formula	space group	system	theory	remark	result	experimental value
triclinic C<sub>17</sub>H<sub>13</sub>F<sub>3</sub>O<sub>5</sub>S	P-1	at p = 2 GPa	HSE06+D3(BJ)	-	theoretical band gap 2.1 eV	-
cubic perovskite RbPaO<sub>3</sub>(100) slab	-	sites: 1	the study of adsorption in the RPA (on RPBE's orbitals and r²SCAN's structures)	-	adsorption energy of CO in the RPA -0.33 eV	-
tetragonal Ta<sub>4</sub>CoB	P4/mcc	-	r2SCAN meta-GGA	-	shear modulus 131 GPa; Young's modulus 334 GPa; Poisson ratio 0.27; density 15.2 g/cm³; hydrostatic bulk modulus 247 GPa; universal anisotropy index 0.12	-
cubic V<sub>6</sub>AuSn	Pm-3	-	r2SCAN meta-GGA	-	states at the Fermi level per eV per atom of its element (V 3d) 1.20; states at the Fermi level per eV per atom of its element (Au 5d) 0.20; states at the Fermi level per eV per atom of its element (Sn 5s) 0.016; states at the Fermi level per eV per atom of its element (Sn 5p) 0.25	-
KNaLiP	R3m	-	r2SCAN meta-GGA	-	energy of formation -0.5 eV per atom	-
CaMn6Ge6	Immm	-	r2SCAN meta-GGA	-	states at the Fermi level 0.41 per eV per atom	-
cubic Fe<sub>2</sub>TaIn	Fm-3m	-	r2SCAN meta-GGA	-	colour CIELAB (L*) 74; colour CIELAB (a*) 5; colour CIELAB (b*) -1; colour CIELAB (C*) 6	-
monoclinic barium bromosilicate (Ba<sub>5</sub>SiO<sub>4</sub>Br<sub>6</sub>)	C2/c	-	r²SCAN+rVV10	-	field gradient Vzz (Si) -1.45 ×10²¹ V/m²; field gradient's asymmetry (Si) 0.08	-
orthorhombic Mg<sub>3</sub>Ni<sub>2</sub>In<sub>7</sub>	Cmmm	-	r2SCAN meta-GGA	-	unscreened plasma energy of free electrons 6.25 eV; least unscreened plasma energy over polarisations 5.80 eV; lowest plasmon 11.75 eV; plasmonic quality −ε1/ε2 at 633 nm 0.79; sunlight absorbed by an opaque piece 23 %; daylight through a 10 nm film 19 %	-
rhombohedral ZnIn<sub>4</sub>P<sub>4</sub>S	R3m	-	HSE06 hybrid DFT	-	lattice thermal conductivity along a at 300 K by the Boltzmann equation in HSE06 10.65 W/(m K); lattice thermal conductivity along b at 300 K by the Boltzmann equation in HSE06 10.65 W/(m K); lattice thermal conductivity along c at 300 K by the Boltzmann equation in HSE06 11.22 W/(m K); free path beyond which half of the heat is carried at 300 K by the Boltzmann equation in HSE06 175.4 nm; mean lattice thermal conductivity with one isotope of each element at 300 K by the Boltzmann equation in HSE06 10.93 W/(m K); share of the heat-carrying phonons' scattering that is by four-phonon collisions at 300 K by the Boltzmann equation in HSE06 14.8 %	-
trigonal Rb<sub>2</sub>Cd<sub>2</sub>Si<sub>2</sub>O<sub>7</sub>	P-31m	-	r²SCAN shifted to the HSE06 gap	-	onset of direct absorption at 1 per μm 5.22 eV; theoretical onset above band gap 0.97 eV; onset of direct absorption at 10 per μm 6.02 eV; direct absorption at 589 nm 0.00 per μm; efficiency of an ideal solar cell 0.5 μm thick by direct absorption 0.0 %	-
LiYSeS	R3m	-	r2SCAN meta-GGA	-	energy of formation -2.0 eV per atom	-
monoclinic PtGeSeS<sub>2</sub>	C2/m	hole carriers	r²SCAN with spin–orbit coupling	The undoped crystal's own electrons and holes change the coefficient by 10 μV/K or more up to 10¹⁸ per cm³ at 900 K, and the second set's often at heavier doping and lower temperature too. Those values hang on the gap, and on giving electrons and holes the same relaxation time. r2SCAN usually makes a gap too narrow. HSE06 gives these bands a gap of 1.72 eV	Seebeck coefficient at 600 K (doping 1e+18 per cm³) 584 μV/K; Seebeck coefficient at 600 K (doping 1e+19 per cm³) 387 μV/K; Seebeck coefficient at 600 K (doping 1e+20 per cm³) 199 μV/K; Seebeck coefficient at 600 K (doping 1e+21 per cm³) 72 μV/K	-
rhombohedral La<sub>2</sub>NCl	R-3m	-	r2SCAN meta-GGA	-	volume 22 Å³ per atom	-
trigonal NdHoGeCl<sub>2</sub>	P3m1	-	r²SCAN+rVV10 shifted to the HSE06 gap	-	refractive index at long wavelengths 3.50; electronic permittivity 12.2; refractive index at 589 nm 2.10; birefringence at long wavelengths 1.126; birefringence at 589 nm 1.361; onset of direct absorption at 1 per μm 0.85 eV	-
monoclinic NaCaBe<sub>2</sub>(BO<sub>3</sub>)<sub>2</sub>F	Cc	-	r2SCAN meta-GGA	-	density 2.76 g/cm³; energy above competing phases 13 meV/atom; cohesive energy 6.10 eV/atom	-
V2Fe3Si	P63/mmc	-	r2SCAN meta-GGA	-	interband ε2 (3 eV) 22; interband ε2 (5 eV) 7.3	-
TaVO5	Pnma	-	r2SCAN meta-GGA	-	elastic constant (C44) 66.4 GPa; elastic constant (C55) 46.5 GPa; elastic constant (C66) 36.3 GPa	-
rhombohedral NaCrSeS	R3m	-	r²SCAN shifted to the HSE06 gap	-	refractive index at 589 nm (across c) 3.20; refractive index at 589 nm (along c) 2.75	-
monoclinic K<sub>3</sub>VO(CO<sub>3</sub>)(O<sub>2</sub>)<sub>2</sub>	Cm	-	r2SCAN meta-GGA	-	volume 15 Å³ per atom	volume = 15.14 Å³/atom (296 K, diffraction)
film of ZrGe<sub>2</sub>(010) (Cmcm) on CaO(100) (Fm-3m)	-	-	r²SCAN+rVV10	-	shortest distance across 2.06 Å	-
NbPd4Cu	C2/m	-	r2SCAN meta-GGA	-	interband ε2 (3 eV) 26; interband ε2 (5 eV) 6.7	-
tetragonal RhPtIn<sub>4</sub>	P4/mmm	-	r2SCAN meta-GGA	-	permittivity at 633 nm (ε1) -8.4; permittivity at 633 nm (ε2) 6.4	-
Al3CoC3	R-3m	random alloy	r2SCAN meta-GGA	-	mean sizes of spin moments in atomic spheres (Co) 1.39 μB	-
Zr–Si–P glass (51 at.% Zr, 29 at.% Si and 20 at.% P)	-	-	r2SCAN meta-GGA	a learned potential made the glass	density 5.450 g/cm³; formation energy -0.864 eV/atom	-
ZnSiWO<sub>x</sub> glass (Zn:Si:W = 50:30:20)	-	-	r²SCAN+rVV10	a learned potential made the glass; this method failed its lab check; its conductivities tend to be low	Allen-Feldman thermal conductivity (100 K) 0.329 W/(m K); Allen-Feldman thermal conductivity (150 K) 0.416 W/(m K); Allen-Feldman thermal conductivity (200 K) 0.471 W/(m K); Allen-Feldman thermal conductivity (250 K) 0.509 W/(m K); Allen-Feldman thermal conductivity (400 K) 0.577 W/(m K); Allen-Feldman thermal conductivity (500 K) 0.601 W/(m K)	-
orthorhombic ZrNiIr	Imma	-	r2SCAN meta-GGA	-	shear modulus 97.1 GPa; Young's modulus 254 GPa; Poisson ratio 0.31; density 12.4 g/cm³; hydrostatic bulk modulus 224 GPa; universal anisotropy index 0.20	-
rhombohedral platinum(IV) sulfide (PtS<sub>2</sub>)	R-3m	nitrogen dopant on a sulfur site (N<sub>S</sub>)	r²SCAN+rVV10 with HSE06 band edges	-	zero phonon line (hole capture at charge -1) 1.56 eV; relaxation energy (hole capture at charge -1) 0.28 eV; mean phonon energy (hole capture at charge -1) 51 meV; lower bound on the Huang Rhys factor (hole capture at charge -1) 5.4; classical barrier to nonradiative capture (hole capture at charge -1) 1.48 eV; emission peak if radiative (hole capture at charge -1) 1.28 eV	-
trigonal NaMgAu<sub>2</sub>In<sub>2</sub>	P-3m1	-	OFR2	-	theoretical band gap 0.0 eV	-
trigonal LiBaIrF<sub>6</sub>	P312	-	HSE06 hybrid DFT	-	theoretical least direct gap 4.70 eV; theoretical band gap with spin-orbit coupling 4.35 eV; theoretical least direct gap with spin-orbit coupling 4.35 eV	-
cubic Ta<sub>2</sub>CrFe	Fm-3m	+2% (001) biaxial strain	DFT (PBEsol)	-	lowest optical phonon at the zone centre (negative if imaginary) 156.0 cm⁻¹	-
tetragonal CaMg<sub>2</sub>Si<sub>2</sub>	I4/mmm	-	r2SCAN meta-GGA	-	colour CIELAB (L*) 77; colour CIELAB (a*) -4; colour CIELAB (b*) 4; colour CIELAB (C*) 6	-